Task: estimate the HSE06 result for TiPt₅P (titanium platinum phosphide) [P4/mmm, #123] (remark: without LO-TO splitting).
Answer: maximum zone-center phonon frequency (no LO-TO splitting) 353 cm-1

Q: What does MACE-MPA-0 (machine-learned potential) give for ZrFeNiSi₂ (zirconium iron nickel silicide) [I4̄m2, #119] (remark: without LO-TO splitting)?
A: The maximum zone-center phonon frequency (no LO-TO splitting) is 417 cm-1.

Q: What does LDA give for YTi₂Ge₂ (yttrium titanium germanide) [I4/mmm, #139] (remark: without LO-TO splitting)?
A: The maximum zone-center phonon frequency (no LO-TO splitting) is 298 cm-1.

Task: estimate the r2SCAN+rVV10 result for CrGeSe₃ [R3̄, #148] (remark: without LO-TO splitting).
Answer: maximum zone-center phonon frequency (no LO-TO splitting) 332 cm-1

Q: What does r2SCAN+U give for cubic rubidium manganese fluoride (remark: without LO-TO splitting)?
A: The maximum zone-center phonon frequency (no LO-TO splitting) is 380 cm-1.
In experiments on it, the highest zone-centre phonon is 379.3 cm⁻¹ (single crystal, infrared reflectivity at room temperature).

Q: What does PBEsol+U give for columbite nickel niobate (remark: without LO-TO splitting)?
A: The maximum zone-center phonon frequency (no LO-TO splitting) is 868 cm-1.
When it is measured, the highest zone-centre phonon is 882 cm⁻¹ (columbite, orthorhombic, powder, 300 K, micro-Raman).

Task: estimate the r2SCAN result for Ba₂Ca₂O₂SeTe [P3m1, #156] (remark: without LO-TO splitting).
Answer: maximum zone-center phonon frequency (no LO-TO splitting) 546 cm-1

Q: What does r2SCAN give for Sr3CaHf4O12 [Pm] (remark: without LO-TO splitting)?
A: The maximum zone-center phonon frequency (no LO-TO splitting) is 808 cm-1.

Q: What does PBEsol give for La₂YScO₆ (lanthanum yttrium scandium oxide) [P6̄m2, #187] (remark: without LO-TO splitting)?
A: The maximum zone-center phonon frequency (no LO-TO splitting) is 640 cm-1.

Q: What does SevenNet-0 (machine-learned potential) give for YPd₅Sb (yttrium palladium antimonide) [P4/mmm, #123] (remark: without LO-TO splitting)?
A: The maximum zone-center phonon frequency (no LO-TO splitting) is 179 cm-1.

Task: estimate the r2SCAN result for BaCa2WN4 [Pmn21] (remark: without LO-TO splitting).
Answer: maximum zone-center phonon frequency (no LO-TO splitting) 897 cm-1

Task: estimate the r2SCAN+rVV10 result for Pb6S5 [C2/m] (remark: has imaginary modes; without LO-TO splitting).
Answer: maximum zone-center phonon frequency (no LO-TO splitting) 233 cm-1

Task: estimate the PET-MAD-S 1.6+D3(BJ) (machine-learned potential) result for Be2PAt [I-42d] (remark: without LO-TO splitting).
Answer: maximum zone-center phonon frequency (no LO-TO splitting) 672 cm-1

Q: What does PBEsol give for Ga₄AlN₂P₃ [R3m, #160] (remark: without LO-TO splitting)?
A: The maximum zone-center phonon frequency (no LO-TO splitting) is 676 cm-1.

Q: What does MACE-MPA-0+D3(BJ) (machine-learned potential) give for CuH4WNTe4 [I-4] (remark: without LO-TO splitting)?
A: The maximum zone-center phonon frequency (no LO-TO splitting) is 3134 cm-1.

Task: estimate the MACE-MPA-0 (machine-learned potential) result for Co₂Al₂Ge (cobalt aluminum germanide) [P3̄m1, #164] (remark: without LO-TO splitting).
Answer: maximum zone-center phonon frequency (no LO-TO splitting) 331 cm-1